Reported measurements

According to lab measurements, K2MnF6 (P63mc, Z = 2) has a cell volume of 264.3 Å³.
In the laboratory, C8H9N (P-1, 36 atoms per cell, 300 K, diffraction) shows a cell volume of 332 Å³.
In the laboratory, RbO2 (I4/mmm, Z = 2) shows a cell volume of 127.2 Å³.
According to lab measurements, C5H10O3N2 (P212121, Z = 4, 12 K, diffraction) has a cell volume of 690.2 Å³.
According to lab measurements, U2AsN2 (P-3m1, 5 atoms per cell, X-ray diffraction) has a cell volume of 85.72 Å³.
According to lab measurements, Y2GeI2 (R-3m, hexagonal axes, 15 atoms per cell) has a cell volume of 484 Å³.
In the laboratory, NaAuI4O12 (P1, 18 atoms per cell, 293 K, diffraction) shows a cell volume of 279.3 Å³.
According to lab measurements, H14C4S3N4O4 (Pbcn, 116 atoms per cell, 295 K, diffraction) has a cell volume of 1198 Å³.
According to lab measurements, SiC (P3m1, Z = 36, diffraction) has a cell volume of 743.8 Å³.
In the laboratory, TbNi2P2 (I4/mmm, 10 atoms per cell, diffraction) shows a cell volume of 140.1 Å³.
According to lab measurements, SrNa2P4O12 (tetragonal, P4/nbm, Z = 2) has a cell volume of 484.2 Å³.
In the laboratory, KH2PO4 (I-42d, Z = 4, 288 to 298 K) shows a cell volume of 386.9 Å³.
In the laboratory, Li4H4Rh (I4/m, 18 atoms per cell, diffraction) shows a cell volume of 165.2 Å³.
In the laboratory, Sc7I12C (R3, hexagonal axes, 60 atoms per cell, single crystal, X-ray diffraction) shows a cell volume of 1847 Å³.
In the laboratory, LiN3(H2O) (P63/mcm, Z = 6, single crystal, single-crystal X-ray diffraction) shows a cell volume of 414.1 Å³.
In the laboratory, Na3VS4 (P-421c, Z = 8, 293 K, diffraction) shows a cell volume of 1449 Å³.